K3MgPu2O9 (Cm) was studied in r²SCAN+U, where its atomic volume equals 14.2 Å³/atom. Within DFT (r2SCAN), Y5Ir2Zn (I4/mcm) is found to have a Fermi-level density of states of 0.69 per eV per atom. Within HSE06 + spin-orbit coupling, holes in SrGaPO (P63mc) is found to have a Seebeck coefficient α for a doping density of 1e+18/cm³ at 300 K of 478 μV K⁻¹, a Seebeck coefficient α for a doping density of 1e+19/cm³ at 300 K of 291 μV K⁻¹, a Seebeck coefficient α for a doping density of 1e+20/cm³ at 300 K of 150 μV K⁻¹ and a Seebeck coefficient α for a doping density of 1e+21/cm³ at 300 K of 42 μV K⁻¹. Within mBEEF, Al5Ga3P4As4 (P1) is found to have a DOS within ~0.4 eV of EF of 0.280 states/eV per atom. Within r²SCAN+rVV10, C6H14N4O4S (C2/c) is found to have an effective mass of electrons along the crystallographic a axis of 1.2 mₑ and a me*[010] of 3.3 mₑ. Within DFT (r2SCAN), Sc6RuPd5 (Cmmm) is found to have a Bader partial charge averaged over Sc sites of 1.58 e, a Bader partial charge averaged over Ru sites of -1.78 e and a Bader partial charge averaged over Pd sites of -1.54 e. Within r²SCAN with HSE06 band edges, the Al self-interstitial (Al_i) in InAlN2 (I-42d) (in equilibrium with the phases into which the crystal would decompose) (remark: further charges may be stable) is found to have a defect formation energy E^f for a mid-gap Fermi level of 3.06 eV. CrFe2Rh (Pmm2) was studied in DFT (r2SCAN), where its interband contribution to ε2 at 3 eV equals 20 and its interband contribution to ε2 at 5 eV equals 7.2. Within r²SCAN+U, CrTa2O5N (Pc) is found to have an electron density-of-states effective mass of 1.4 mₑ, an effective density of states for electrons at T = 300 K of 4.2e+19 per cm³, an energy separation to the next conduction band of the same spin of 0.02 eV, a hole effective mass mh* of 11 mₑ, a m*_DOS,h of 8.8 mₑ and an effective density of states in the valence band at 300 K of 6.5e+20 per cm³. InGa4P2Sb3 (R3m) was studied in DFT (PBEsol), where its minimum optical phonon frequency ω_min at the Γ point (imaginary modes negative) equals 32.83 cm⁻¹. Cl3F (Cmc21) was studied in r²SCAN+rVV10, where its computed Eg^dir equals 2.74 eV. Within DFT (r2SCAN), KSF5 (Cc) is found to have an average atomic basin volume of potassium from Bader analysis of 20.0 Å³, an average atomic basin volume of sulfur from Bader analysis of 11.1 Å³ and an average atomic basin volume of fluorine from Bader analysis of 15.2 Å³. Within r²SCAN+U, Bi2MgFeO6 (R3) is found to have a Bader partial charge averaged over Bi sites of 2.04 e, a Bader partial charge averaged over Mg sites of 1.76 e, a Bader partial charge averaged over Fe sites of 1.90 e and a Bader partial charge averaged over O sites of -1.29 e. Within DFT (r2SCAN), the (11-20) surface of HgGa4As4S (R3m) (6.0 Å film) is found to have a surface electron affinity of 4.58 eV. Within DFT (r2SCAN), Ta4C3SCl (P3m1) is found to have an atomic volume of 14.0 Å³/atom. Within r²SCAN+rVV10, BaYAgS3 (P21/m) is found to have a shear elastic modulus of 29.5 GPa, an E of 74.8 GPa, a Poisson ratio (ν) of 0.27, a mass density of 4.78 g/cm³, a B of 52.0 GPa and a universal anisotropy index (5G_V/GR + KV/KR − 6) of 0.72. Within DFT (r2SCAN), amorphous Co56Fe22Nb17B5 (remark: a learned potential made the glass) is found to have a ρ of 8.489 g/cm³, a mean coordination number ⟨r⟩ of 12.473, an average bond distance of 2.581 Å and a formation energy of 0.052 eV atom⁻¹. Electrons in Ca3PbH2 (Cmcm) was studied in HSE06 + spin-orbit coupling, where its maximum S²σ/τ at 300 K equals 3.1 ×10¹⁰ W/(m K² s), its maximum S²σ/τ at 600 K equals 8.3 ×10¹⁰ W/(m K² s) and its maximum S²σ/τ at 900 K equals 14 ×10¹⁰ W/(m K² s). Within r²SCAN+rVV10, LuInBr6 (C2) is found to have a NN In–Br separation of 2.69 Å and a NN Lu–Br separation of 2.74 Å. SiB2O5 (P212121) was studied in DFT (r2SCAN), where its formation energy from the elements equals -2.65 eV atom⁻¹. Ba4InO2 (Ima2) was studied in r²SCAN+rVV10, where its average atomic basin volume of barium from Bader analysis equals 30.1 Å³, its average atomic basin volume of indium from Bader analysis equals 65.9 Å³ and its average atomic basin volume of oxygen from Bader analysis equals 16.3 Å³. tetragonal CuGaS2(110)/cubic CdTe(110) was studied in r²SCAN+rVV10, where its interfacial work of separation equals 0.30 J/m², its minimum atom–atom distance between film and substrate equals 2.59 Å and its interfacial dipole equals 0.36 eV. Within r²SCAN+rVV10 with HSE06 band edges, I41/amd TiO2(112) on I4/mmm Cs2HgO2(110) is found to have a valence band offset Ev(film) − Ev(substrate) of -2.73 eV and a conduction band offset Ec(film) − Ec(substrate) of -2.54 eV. Within r²SCAN+D3(BJ)-ATM, MoZr2N (C2/m) is found to have a computed Eg of 0.00 eV. filled skutterudite CeRu4As12 (at 300 K) was studied in DFT (r2SCAN), where its heat-carrier mean free path (median) equals 37 nm, its median vg (heat carriers) equals 2.7 km s⁻¹ and its median lifetime of heat-carrying phonons equals 13 ps. MoRhP (Pnma) was studied in r²SCAN, Reuss's bound at 300 K, where its Reuss bulk modulus KR at 300 K (r2SCAN) equals 242.9 GPa. tricalcium aluminate (I4/mmm) was studied in DFT (r2SCAN), where its ε_elec from r2SCAN equals 3.38. Within DFT (r2SCAN), Cu2ZnSi (R3m) is found to have an interband contribution to ε2 at 3 eV of 16 and an interband contribution to ε2 at 5 eV of 7.8. SrMg2MoN4 (Pmn21) was studied in DFT (r2SCAN), where its electron effective mass equals 2.40 mₑ. Ga3Al2AsSb4 (Imm2) was studied in DFT (r2SCAN) (remark: doubtful), where its electron effective mass equals 0.07 mₑ. ScAl3N4 (Cm) was studied in DFT (r2SCAN), where its principal EFG component Vzz at the Sc site equals -2.33 ×10²¹ V/m², its ηQ(Sc) equals 0.87, its abs(CQ) for Sc equals 12.4 MHz and its highest zero-field quadrupole resonance frequency of the Sc nuclei equals 2.44 MHz. Within vdW-DF-cx, InNbO4 (P2/c) is found to have a bulk modulus K of 171 GPa. In experiments on it, the bulk modulus is 179 GPa (powder, synchrotron X-ray diffraction under pressure).